We ran HSE06 on AuCaSb in F-43m and found that its theoretical band gap is 0.0 eV.

We ran r²SCAN+rVV10 on ScBiCl6 in P-6 and found that its theoretical band gap is 3.0 eV.

When ZnPbSe2 in R-3m (at a pressure of 1 GPa) is calculated with r²SCAN+D3(BJ), the theoretical band gap is 0.0 eV.

In experiments on CsCu2Br3 (Cmcm), the optical gap is 3.89 eV (powder, photoluminescence excitation peak at room temperature). We ran HSE06 on CsCu2Br3 in Cmcm and found that its theoretical band gap is 3.1 eV.

When PtPd2Y in P4/mmm is calculated with r²SCAN, the theoretical band gap is 0.0 eV.

Measurements on unstrained BN (hexagonal, P63/mmc) find a band gap of 5.8 eV (298 K). We ran PBE on wurtzite boron nitride (+4.5% [1-100]/[0001] shear strain) and found that its theoretical band gap is 5.1 eV.

We ran HSE06 on RaTeI in P2_1/c and found that its theoretical band gap is 1.4 eV.

When BeK4Sb2 in R-3m is calculated with SCAN, the theoretical band gap is 1.5 eV.

When Cs2P4S11 in P1 is calculated with HSE06, the theoretical band gap is 3.3 eV.

As measured, PtTe2 (layered 1T, P-3m1) has a band gap of 0.5 eV (monolayer, scanning tunneling spectroscopy). When PtTe2 in P-3m1 is calculated with PBE, the theoretical band gap is 0.0 eV.

We ran r²SCAN on the (111) surface of L12 scandium trialuminide (9.4 Å slab) and found that its theoretical band gap is 0.0 eV.

We ran HSE06 on La3SbO3F3 in R-3m and found that its theoretical band gap is 1.9 eV.

Experimentally, CrSbSe3 (Pnma) has a band gap of 0.7 eV (polycrystal, resistivity against temperature). When chromium antimony triselenide in Pnma is calculated with HSE06, the theoretical band gap is 1.2 eV.

We ran HSE06 on Te2IBr in C2/m and found that its theoretical band gap is 1.5 eV.

When Co3CrO8H4 in Pm is calculated with HSE06, the theoretical band gap is 3.2 eV.

When a (11-20) film of AlBN2 (around 8 Å thick, {110} surface in the parent cubic setting, substitutional As on the outermost Al sites) is calculated with PBEsol0, the theoretical band gap is 4.6 eV.

Experiment gives NaInS2 (R-3m) a band gap of 2.3 eV. When NaInS2 in Pmc21 is calculated with HSE06+D3, the theoretical band gap is 2.9 eV.

We ran r²SCAN+U on MoFeF6 in I4/m and found that its theoretical band gap is 1.7 eV.

Measurements on unstrained NbB2 (AlB2 type, P6/mmm) find a band gap of 0 eV (a metal, no gap). When hexagonal niobium diboride (+1% biaxial strain parallel to (11-20)) is calculated with PBEsol, the theoretical band gap is 0.0 eV.

When Ge3Hf3N8 in P-6 is calculated with HSE06@PBE, the theoretical band gap is 2.8 eV.

Measurements on Ge2SeS (alloy, Pnma) find a band gap of 1.38 eV (polarised absorption and photoreflectance). We ran HSE06 on Ge2SeS in Pmc2_1 and found that its theoretical band gap is 1.6 eV.

We ran G0W0 with spin-orbit coupling on GaSi3P in Pmn21 and found that its theoretical band gap is 1.5 eV.

When AgI3 in C2 is calculated with an optimally tuned hybrid with spin-orbit coupling, the theoretical band gap is 1.6 eV.

We ran PBE0 on LiNaGeF6 in P312 and found that its theoretical band gap is 9.6 eV.

We ran r²SCAN on Ni2Si5P7 in Imm2 and found that its theoretical band gap is 0.0 eV.

When Re3Se4Cl (P-1) is measured, the band gap is 1.58 eV (electronic gap, exfoliated multilayer flakes). When Re3Se4Cl in P-1 is calculated with r²SCAN+rVV10, the theoretical band gap is 1.3 eV.

We ran HSE06 on CaAl2Si2-type BaMg2As2 in P-3m1 and found that its theoretical band gap is 1.7 eV.

We ran HSE06@PBE on B1 magnesium sulfide (+1.5% [110]/[001] shear strain) and found that its theoretical band gap is 3.8 eV.

As measured, CdSe (P63mc) has a band gap of 1.7 eV (bulk). We ran HSE06 on wurtzite CdSe in P63mc and found that its theoretical band gap is 1.6 eV.

We ran r²SCAN on AgZn2P2O8 in Pmna and found that its theoretical band gap is 0.5 eV.

Experimentally, AgAsS2 (phase not stated) has a band gap of 2.11 eV (295 K, indirect, polarization parallel to crystal axis, indirect absorption edge). When AgAsS2 in R-3m is calculated with PBE, the theoretical band gap is 0.2 eV.

When Hg2CsI5 in I4/mcm is calculated with r²SCAN+rVV10, the theoretical band gap is 1.7 eV.